Copper has an electron affinity of 119 kJ/mol.

What is the electron affinity of zinc? It is zero or negative, since the atom doesn't bind an extra electron.